Task: estimate the a learned potential, harmonic, at constant volume, on a structure that the potential relaxed and DFT didn't result for CsNb₂HO₅ (space group #33).
Answer: MLIP harmonic C_V(298 K) 162.0 J/(mol K)

Task: estimate the PBEsol result for α-caesium chloride (CsCl).
Answer: direction-averaged CLTE at 300 K 49.78 ×10⁻⁶ K⁻¹, thermodynamic Grüneisen parameter γ_th at 300 K 2.281, C_p at 300 K 54.20 J/(mol K) and entropy at 298.15 K 102.14 J/(mol K)
As measured, it has a linear thermal expansion coefficient of 50 10⁻⁶/K (298 K), a Grüneisen parameter of 1.97 (expansion), a heat capacity of 52.48 J/(mol K) (300 K) and a standard entropy of 101.17 J/(mol K) (298 K).

Task: estimate the PBEsol, quasi-harmonic to first order, at constant pressure result for ZrNbC₂ (space group #166).
Answer: isobaric heat capacity C_p at 300 K (PBEsol) 75.6 J/(mol K)

Q: What does LDA give for clausthalite (lead monoselenide) (PbSe)?
A: The direction-averaged CLTE at 300 K is 17.53 ×10⁻⁶ K⁻¹, the C_p at 300 K is 50.70 J/(mol K) and the entropy at 298.15 K is 99.56 J/(mol K).
In the lab, it shows a linear thermal expansion coefficient of 19.4 10⁻⁶/K (cubic, 300 K), a heat capacity of 50.2 J/(mol K) (298.15 K, evaluated compilation) and a standard entropy of 24.2 cal/(mol K) (298 K).

Task: estimate the a learned potential, quasi-harmonic to first order, at constant pressure, on a structure that the potential relaxed and DFT didn't result for ZrCu2 (space group P6/mmm).
Answer: MLIP-predicted specific heat at constant pressure at 300 K 73.5 J/(mol K)

Task: estimate the PBEsol result for NbTiMo₂ (space group #225).
Answer: wavenumber of the lowest-lying optical phonon at the Brillouin zone centre (negative if imaginary) 181.2 cm⁻¹, direction-averaged CLTE at 300 K 6.887 ×10⁻⁶ K⁻¹, thermodynamic Grüneisen parameter γ_th at 300 K 1.711, C_p at 300 K 97.00 J/(mol K) and entropy at 298.15 K 122.08 J/(mol K)

Task: estimate the PET-OMAD-S (machine-learned potential) result for pyrite-type RhSe2 (space group Pa-3).
Answer: wavenumber of the lowest-lying optical phonon at the Brillouin zone centre (negative if imaginary) 85.29 cm⁻¹, direction-averaged CLTE at 300 K 10.13 ×10⁻⁶ K⁻¹, thermodynamic Grüneisen parameter γ_th at 300 K 1.731, C_p at 300 K 72.15 J/(mol K) and entropy at 298.15 K 101.28 J/(mol K)

Q: What does PBE give for rock-salt stannous telluride (SnTe) (pressurized to 6 GPa)?
A: The direction-averaged CLTE at 300 K is 10.86 ×10⁻⁶ K⁻¹, the C_p at 300 K is 49.72 J/(mol K) and the entropy at 298.15 K is 93.34 J/(mol K).
Experiment gives SnTe (Fm-3m) at ambient pressure a heat capacity of 12.422 cal/(mol K) (298 K) and a standard entropy of 100 J/(mol K) (298.15 K). Experiment gives SnTe (cubic, Fm-3m) at ambient pressure a linear thermal expansion coefficient of 21 10⁻⁶/K (270 K).

Task: estimate the PET-OMAD-S (machine-learned potential) result for Zr3TiC4 (space group Pm-3m).
Answer: direction-averaged CLTE at 300 K 8.245 ×10⁻⁶ K⁻¹, thermodynamic Grüneisen parameter γ_th at 300 K 2.061, C_p at 300 K 153.44 J/(mol K) and entropy at 298.15 K 135.20 J/(mol K)

Q: What does PET-OMAD-S (machine-learned potential) give for ScAuGe (space group #216)?
A: The wavenumber of the lowest-lying optical phonon at the Brillouin zone centre (negative if imaginary) is 163.0 cm⁻¹, the direction-averaged CLTE at 300 K is 9.542 ×10⁻⁶ K⁻¹, the thermodynamic Grüneisen parameter γ_th at 300 K is 1.548, the C_p at 300 K is 71.73 J/(mol K) and the entropy at 298.15 K is 106.71 J/(mol K).

Q: What does PBEsol give for Ca2Sb (space group I4/mmm)?
A: The entropy at 298.15 K is 117.63 J/(mol K).

Q: What does PBEsol, harmonic give for CsInPo₂ (space group #140)?
A: The ratio of upper to lower edge frequency of the lowest phonon band gap (PBEsol, 1 if no gap) is 1.25, the PBEsol zero-point energy is 13.4 meV/atom and the S_vib (298 K, PBEsol) is 222.4 J/(mol K).

Q: What does a learned potential, harmonic, on a structure that the potential relaxed and DFT didn't give for Ca₃MgGe₃Si₂O₁₄ (space group #150)?
A: The edge ratio ν_high/ν_low of the lowest-lying vibrational band gap predicted by an ML potential (1 for a gapless spectrum) is 1.09, the MLIP zero-point energy E_ZPE is 81.0 meV/atom and the vibrational entropy at 298 K by a learned potential is 391 J/(mol K).

Task: estimate the PET-OMAD-S (machine-learned potential) result for fluorite-type strontium dichloride (SrCl2) (space group #225).
Answer: direction-averaged CLTE at 300 K 23.50 ×10⁻⁶ K⁻¹, thermodynamic Grüneisen parameter γ_th at 300 K 1.794, C_p at 300 K 74.85 J/(mol K) and entropy at 298.15 K 115.08 J/(mol K)
Experimentally, it has a linear thermal expansion coefficient of 24.2 10⁻⁶/K (300 K, cast, smoothed values, fused quartz push-rod dilatometry), a heat capacity of 75.6 J/(mol K) (298.15 K, evaluated compilation) and a standard entropy of 117.2 J/(mol K) (298 K).

Task: estimate the PET-OMAD-S (machine-learned potential) result for Al2PSb (space group P-4m2).
Answer: wavenumber of the lowest-lying optical phonon at the Brillouin zone centre (negative if imaginary) 92.09 cm⁻¹, direction-averaged CLTE at 300 K 5.469 ×10⁻⁶ K⁻¹, thermodynamic Grüneisen parameter γ_th at 300 K 0.711, C_p at 300 K 87.92 J/(mol K) and entropy at 298.15 K 111.08 J/(mol K)

Q: What does a learned potential, harmonic, at constant volume, on a structure that the potential relaxed and DFT didn't give for LiHf₆Be₂₂ (space group #225)?
A: The MLIP harmonic C_V(298 K) is 519 J/(mol K).

Task: estimate the PET-OMAD-S (machine-learned potential) result for Y₂ScAlN₄ (space group #166).
Answer: wavenumber of the lowest-lying optical phonon at the Brillouin zone centre (negative if imaginary) 102.1 cm⁻¹, direction-averaged CLTE at 300 K 10.80 ×10⁻⁶ K⁻¹, linear thermal expansion coefficient perpendicular to the c axis at 300 K 11.68 ×10⁻⁶ K⁻¹, α_c at 300 K 9.045 ×10⁻⁶ K⁻¹, thermodynamic Grüneisen parameter γ_th at 300 K 2.188 and C_p at 300 K 160.72 J/(mol K)

Task: estimate the PET-OMAD-S (machine-learned potential) result for ScAlN2 (space group R-3m).
Answer: wavenumber of the lowest-lying optical phonon at the Brillouin zone centre (negative if imaginary) 211.9 cm⁻¹, direction-averaged CLTE at 300 K 7.656 ×10⁻⁶ K⁻¹, linear thermal expansion coefficient perpendicular to the c axis at 300 K 7.827 ×10⁻⁶ K⁻¹, α_c at 300 K 7.315 ×10⁻⁶ K⁻¹, thermodynamic Grüneisen parameter γ_th at 300 K 1.691 and C_p at 300 K 72.68 J/(mol K)

Q: What does PBEsol give for rock-salt CaTe (space group Fm-3m)?
A: The direction-averaged CLTE at 300 K is 15.57 ×10⁻⁶ K⁻¹, the thermodynamic Grüneisen parameter γ_th at 300 K is 1.478, the C_p at 300 K is 49.22 J/(mol K) and the entropy at 298.15 K is 80.74 J/(mol K).
Measurements on it find a standard entropy of 80.8 J/(mol K) (B1, 298.15 K).

Q: What does PET-MAD, harmonic (on a structure that the potential relaxed and DFT didn't) give for LuBiS₃ (space group #161)?
A: The edge ratio ν_high/ν_low of the lowest-lying vibrational band gap predicted by an ML potential (1 for a gapless spectrum) is 1, the MLIP zero-point energy E_ZPE is 29.3 meV/atom, the vibrational entropy at 298 K by a learned potential is 186.5 J/(mol K) and the MLIP harmonic C_V(298 K) is 117.5 J/(mol K).

Task: estimate the PBEsol, harmonic result for LiZnSb (space group F-43m) (element: Sb).
Answer: ratio of upper to lower edge frequency of the lowest phonon band gap (PBEsol, 1 if no gap) 1.3, PBEsol zero-point energy 31.6 meV/atom, S_vib (298 K, PBEsol) 102.0 J/(mol K), average Sb vibrational frequency (PBEsol) 116 cm⁻¹, mean force constant of Sb (PBEsol) 113 N/m and one-dimensional root mean square displacement of antimony atoms at 0 K (PBEsol) 0.0383 angstrom

Task: estimate the PET-OMAD-S (machine-learned potential) result for AgBiS2 (space group R-3m).
Answer: wavenumber of the lowest-lying optical phonon at the Brillouin zone centre (negative if imaginary) 68.69 cm⁻¹, direction-averaged CLTE at 300 K 23.47 ×10⁻⁶ K⁻¹, thermodynamic Grüneisen parameter γ_th at 300 K 2.488, C_p at 300 K 101.24 J/(mol K) and entropy at 298.15 K 170.64 J/(mol K)
Experimentally, AgBiS2 (phase not stated) has a standard entropy of 166.3 J/(mol K) (298 K, EMF).

Task: estimate the a learned potential, quasi-harmonic to first order, at constant pressure, on a structure that the potential relaxed and DFT didn't result for SrOs₄As₁₂ (space group #204).
Answer: MLIP-predicted specific heat at constant pressure at 300 K 401 J/(mol K)

Q: What does r2SCAN, harmonic give for ErNiH₃ (space group #221)?
A: The vibrational entropy S_vib at 298 K (r2SCAN) is 90.5 J/(mol K), the min. cell-doubling phonon freq. (r2SCAN, imaginary as negative) is 72 cm⁻¹, the highest zone-centre mode frequency from r²SCAN, neglecting LO–TO splitting is 1183 cm⁻¹, the r²SCAN mean phonon frequency is 576 cm⁻¹, the zero-point energy (r2SCAN) is 107.1 meV/atom and the frequency of the leading phonon instability in r²SCAN (negative, 0 if no mode is unstable) is 0 cm⁻¹.

Task: estimate the PBEsol result for Na2O (space group Fm-3m).
Answer: wavenumber of the lowest-lying optical phonon at the Brillouin zone centre (negative if imaginary) 239.2 cm⁻¹, direction-averaged CLTE at 300 K 26.53 ×10⁻⁶ K⁻¹, thermodynamic Grüneisen parameter γ_th at 300 K 1.484, C_p at 300 K 69.24 J/(mol K) and entropy at 298.15 K 75.54 J/(mol K)
Measurements on Na2O (Fm-3m) find a heat capacity of 69.1 J/(mol K) (298 K) and a standard entropy of 75.1 J/(mol K) (298 K).

Task: estimate the PBEsol, quasi-harmonic to first order, at constant pressure result for Na₂TmTl₅ (space group #123).
Answer: isobaric heat capacity C_p at 300 K (PBEsol) 209.6 J/(mol K)

Q: What does r2SCAN, harmonic give for LiAlS2 (space group I-42d)?
A: The high-to-low edge ratio of the lowest-lying vibrational band gap at the r2SCAN level (1 if no gap opens) is 1.15, the zero-point energy (r2SCAN) is 54.3 meV/atom and the vibrational entropy S_vib at 298 K (r2SCAN) is 88.0 J/(mol K).

Q: What does PBEsol give for LiZnP (space group F-43m) (at 3 GPa)?
A: The wavenumber of the lowest-lying optical phonon at the Brillouin zone centre (negative if imaginary) is 254.1 cm⁻¹, the direction-averaged CLTE at 300 K is 12.38 ×10⁻⁶ K⁻¹, the thermodynamic Grüneisen parameter γ_th at 300 K is 1.277, the C_p at 300 K is 64.86 J/(mol K) and the entropy at 298.15 K is 70.17 J/(mol K).

Q: What does PBEsol give for α-MoB2 (space group P6/mmm) (at 20 GPa)?
A: The wavenumber of the lowest-lying optical phonon at the Brillouin zone centre (negative if imaginary) is 339.4 cm⁻¹, the direction-averaged CLTE at 300 K is 6.802 ×10⁻⁶ K⁻¹, the thermodynamic Grüneisen parameter γ_th at 300 K is 2.460, the C_p at 300 K is 49.35 J/(mol K) and the entropy at 298.15 K is 47.91 J/(mol K).
Experimentally, MoB2 (AlB2 type, P6/mmm) at ambient pressure has a linear thermal expansion coefficient of 7.7 10⁻⁶/K.

Task: estimate the PBEsol result for LiTlSe2 (space group I-42d).
Answer: wavenumber of the lowest-lying optical phonon at the Brillouin zone centre (negative if imaginary) 42.10 cm⁻¹, direction-averaged CLTE at 300 K 7.663 ×10⁻⁶ K⁻¹, thermodynamic Grüneisen parameter γ_th at 300 K 0.483, C_p at 300 K 93.16 J/(mol K) and entropy at 298.15 K 158.28 J/(mol K)

Task: estimate the a learned potential, quasi-harmonic to first order, at constant pressure, on a structure that the potential relaxed and DFT didn't result for Yb2InPb2 (space group Cmmm).
Answer: MLIP-predicted specific heat at constant pressure at 300 K 129.0 J/(mol K)

Q: What does PBEsol, harmonic, at constant volume give for NaHfReH₆ (space group #216)?
A: The harmonic lattice specific heat at 298 K computed with the PBEsol functional is 117.9 J/(mol K).